Measured properties

compound	value (experimental) [kJ/mol]
Mg2SiO4 (Imma): Activation enthalpy of Si self-diffusion in Fe-free wadsleyite at 19-20 GPa and 1573-1873 K, at fixed water content (+/-40 kJ/mol; positive means diffusion is faster when hotter). The authors attribute the diffusion to Si vacancies, probably partly protonated. It is the overall Arrhenius enthalpy of diffusion, not the vacancy formation energy alone	270
LiNbO3 (R-3, powder): Enthalpy of ilmenite-type LiNbO3 (R-3) above that of the ordinary lithium niobate form (R3c), per mole of LiNbO3; positive means R-3 is metastable and heat is released on going to R3c (uncertainty 4.1 kJ/mol)	9.8
SrTiO3 (Pm-3m): Interaction parameter of the enthalpy of mixing of (CaxSr1-x)TiO3, relative to cubic SrTiO3 and orthorhombic CaTiO3; positive means that mixing is endothermic (uncertainty 2.0 kJ/mol)	25.3
Ag (Fm-3m, film): Enthalpy of mixing of the metastable fcc Ag-Ni solid solution with 5.8 at.% Ni, per mole of alloy atoms, relative to separate Ag and Ni (positive means mixing costs energy)	3.3
TiC (Fm-3m): Regular-solution parameter a0 of rock-salt TiC(1-x)O(x), where the excess Gibbs energy of mixing from TiC and TiO is a0*x*(1-x) per mole of formula units, x being the fraction of C replaced by O (negative means mixing is favoured)	-98.8
Pt (Fm-3m): Partial molar excess Gibbs energy (not enthalpy) of Fe at infinite dilution in solid fcc Pt, RT ln(gamma_Fe) per mole of Fe relative to pure Fe metal, mostly at 1200-1550 degC; Margules parameter fitted to 97 published Fe activity measurements; negative means dissolving is more favourable than ideal	-121.5
SiO2 (Fd-3m, 298 K): Enthalpy of low cristobalite (P41212, the room-temperature form of Fd-3m cristobalite) minus that of low quartz (P3221) at 298 K, per mole of SiO2; positive means quartz is the more stable	2.84
TiO2 (P42/mnm, powder): Enthalpy of the transition from bulk rutile to bulk anatase, H(anatase) - H(rutile), per mole of TiO2; positive means anatase lies higher (uncertainty 0.41 kJ/mol)	2.61
AlNi (Pm-3m): Activation energy for diffusion of dissolved hydrogen in stoichiometric single-crystal NiAl, from an Arrhenius fit of the measured diffusivity (approximate; a barrier to motion, not a heat of solution)	45
AlNi3 (Pm-3m, polycrystal, 1554 K): Partial molar enthalpy of mixing of Al in Al-rich γ'-(Ni,Pt)3Al with 9.8 at.% Pt replacing Ni (26.4 at.% Al) at 1554 K, per mole of Al, relative to pure liquid Al; negative is exothermic	-146.5
AlPO4 (P3221, 298 K): Enthalpy of cristobalite-form AlPO4 (low cristobalite, C2221) minus that of berlinite (quartz form) at 298 K, per mole of AlPO4 (positive: cristobalite is less stable; uncertainty 1.2 kJ/mol)	6.1
Gd2O3 (Ia-3): Enthalpy absorbed per mole of Gd2O3 in the cubic C (Ia-3) to monoclinic B (C2/m) transition near 1561 K, H(B) minus H(C); only the first of the two steps from cubic Ia-3 to hexagonal P-3m1, not the whole difference	5.3
Al2O3 (R-3c, powder): Enthalpy of segregation of dilute Y from the bulk of alpha-Al2O3 to its free surface, per mole of Y: the least negative end of an estimated range of -23 to -43 kJ/mol (negative means that Y has a lower enthalpy at the surface than in the bulk)	-23
Ti (P63/mmc): Arrhenius activation energy for diffusion of dilute In impurity atoms in hcp (alpha) Ti between 823 and 1073 K (±40 kJ/mol; prefactor 2.0e-6 m2/s), typical of a substitutional solute	260
LaYbO3 (Pnma, polycrystal): Standard enthalpy of filling one oxygen vacancy with water vapour (H2O + vacancy + lattice O -> 2 OH) in LaYbO3 whose vacancies come from 10% Ba on the La site; negative is exothermic; the two O sites are not distinguished	-141
AlNi3 (Pm-3m, polycrystal, 1575 K): Partial molar enthalpy of mixing of Al in γ'-(Ni,Pt)3Al with 18.1 at.% Pt replacing Ni (24.0 at.% Al) at 1575 K, per mole of Al, relative to pure liquid Al; negative is exothermic (uncertainty 25 kJ/mol)	-207.8
BN (P63mc, powder, 298.15 K): Standard enthalpy of formation from the elements of wurtzite BN, the starting phase, at 298.15 K, uncertainty 2.3 kJ/mol; the same source gives -266.8 kJ/mol for zinc-blende and -250.6 kJ/mol for hexagonal (P63/mmc) BN	-263.2
InP (F-43m, 773 K): Mixing-enthalpy parameter (the xi function, enthalpy of mixing divided by x(1-x)) of InP(1-x)As(x) solid solutions relative to InP and InAs at 773 K. Positive means endothermic mixing; nearly constant over the whole composition range, as for a regular solution	2.2
BN (P63mc, powder, 1380 K): Enthalpy of the transformation from wurtzite BN to graphite-like hexagonal BN (P63/mmc) at 1380 K, H(hexagonal) minus H(wurtzite); positive means heat is absorbed; uncertainty 2 kJ/mol	14
ZnS (F-43m): Enthalpy change from zinc blende (sphalerite) to wurtzite (P63mc) ZnS, H(wurtzite) minus H(zinc blende), per mole of ZnS, ±2.12; positive means wurtzite lies higher	0.3
ZrO2 (P21/c, powder): Enthalpy of the monoclinic (P21/c) to cubic fluorite transition of ZrO2, H(cubic) minus H(monoclinic) per mole of ZrO2; positive means the cubic phase lies higher. Uncertainty 1.1 kJ/mol. From a quadratic fit of measured formation enthalpies of cubic yttria-stabilized zirconia, extrapolated to zero yttria (a two-straight-line fit of the same data gives 6.1 kJ/mol)	9.7
Hf (P63/mmc): Enthalpy to move hydrogen from hafnium hydride into interstitial solution in hcp α-Hf, per mole of H, from the Arrhenius slope of the terminal solid solubility for hydride precipitation at 350-550 °C (positive means dissolved H lies higher than H in the hydride; the reference is the hydride, not H2 gas)	44.5
AlN (Fm-3m, film): Overall heat released (positive = exothermic) when the rock-salt solid solution Al0.5Ti0.5N (50% of Al replaced by Ti) decomposes into rock-salt TiN and wurtzite AlN on heating; total over all stages, not the isostructural mixing enthalpy alone	36.2
ZrO2 (Fm-3m, powder): Enthalpy of the monoclinic (P21/c) to cubic fluorite transition of ZrO2, H(cubic) minus H(monoclinic) per mole of ZrO2, +/-1.1; positive means the monoclinic phase lies lower. From a quadratic fit of cubic yttria-stabilized zirconia formation enthalpies taken to zero yttria (a fit by two straight lines gives 6.1 +/-0.6)	9.7